Compound; Space group; System; Theory; Remark; Result; experiment
AgSnF5; C2/c; -; r2SCAN; has imaginary modes; "electronic permittivity 2.35; ionic permittivity 3.76; refractive index 1.53; birefringence 0.057; reflectance below the gap 0.044; electronic polarisability 8.56 Å³ per formula unit"; -
Ruddlesden–Popper Cs2SnI2Cl2; I4/mmm; electrons; r²SCAN + SOC; -; "highest power factor over relaxation time (with a coefficient of at least 100 microvolt per K, 600 K) 11 ×10¹⁰ W/(m K² s); highest power factor over relaxation time (with a coefficient of at least 100 microvolt per K, 900 K) 32 ×10¹⁰ W/(m K² s)"; -
TiCoIrSn; I-4m2; -; HSE06; -; lowest optical phonon at the zone centre (negative if imaginary) 142.6 cm⁻¹; -
Sr₂CdBiAs; Cmc2₁, orthorhombic; -; r²SCAN+rVV10; -; "field gradient Vzz (Cd) 7.13 ×10²¹ V/m²; field gradient's asymmetry (Cd) 0.20; field gradient Vzz (Bi) -39.5 ×10²¹ V/m²; field gradient's asymmetry (Bi) 0.05; quadrupole coupling size (Bi) 404 MHz; highest NQR line (Bi) 67.2 MHz"; -
In₂Te₂S; Imm2, orthorhombic; -; HSE06 + SOC; -; undoped conductivity over relaxation time (900 K) 0.00015 ×10¹⁸ per Ω m s; -
Ca2Ni4InGe3; P-4m2; -; r2SCAN; -; volume 16.9 Å³/atom; -
Tm₂Ni₂Al; Immm, orthorhombic; -; r2SCAN; -; "quadrupole coupling size (Al) 7.82 MHz; highest NQR line (Al) 2.21 MHz"; -
ScAgCd₂; Fm3̄m, cubic; -; SevenNet-l3i5 (machine-learned potential); -; energy of formation -0.22 eV/atom; -
CuPd₅; R32, rhombohedral; -; PBEsol; -; volume 14.1 Å³/atom; -
wurtzite LiBr; -; -; r2SCAN; without LO-TO splitting; top optical phonon 340 cm-1; LiBr (Fm-3m): highest zone-centre phonon = 170 cm⁻¹ (film, far-infrared transmission)
ordered CdTe₀.₂₅Se₀.₇₅; P4̄3m, cubic; Se_Cd, growth conditions most conducive to defect formation; r²SCAN+rVV10 with HSE06 band edges; further charges may be stable; "formation energy with Fermi level at valence band top (charge +2) 1.68 eV; formation energy with Fermi level at valence band top (charge +1) 1.76 eV; formation energy with Fermi level at valence band top (charge 0) 2.08 eV; formation energy with Fermi level at valence band top (charge -1) 3.52 eV; formation energy with Fermi level at valence band top (charge -2) 4.83 eV"; -
BaSrCeCrO6; P1; -; r²SCAN+U; -; theoretical band gap 0.80 eV; -
HfZrCN; P4mm; neutral Hf vacancy (next to 4 C and 2 N), 48-atom cell, from the pure elements; r2SCAN; -; defect formation energy 5.79 eV; -
LaRhTe; F4̄3m, cubic; -; PBEsol; doubtful; static permittivity 23.3; -
CaPbSn₂S₄; P2/m, monoclinic; -; r²SCAN+rVV10; -; "field gradient Vzz (Ca) 0.28 ×10²¹ V/m²; field gradient's asymmetry (Ca) 0.23; quadrupole coupling size (Ca) 0.275 MHz; highest NQR line (Ca) 0.059 MHz; field gradient Vzz (Pb) -0.76 ×10²¹ V/m²; field gradient's asymmetry (Pb) 0.85"; -
PbGeO₄; I4̄, tetragonal; -; HSE06; -; theoretical band gap 3.19 eV; -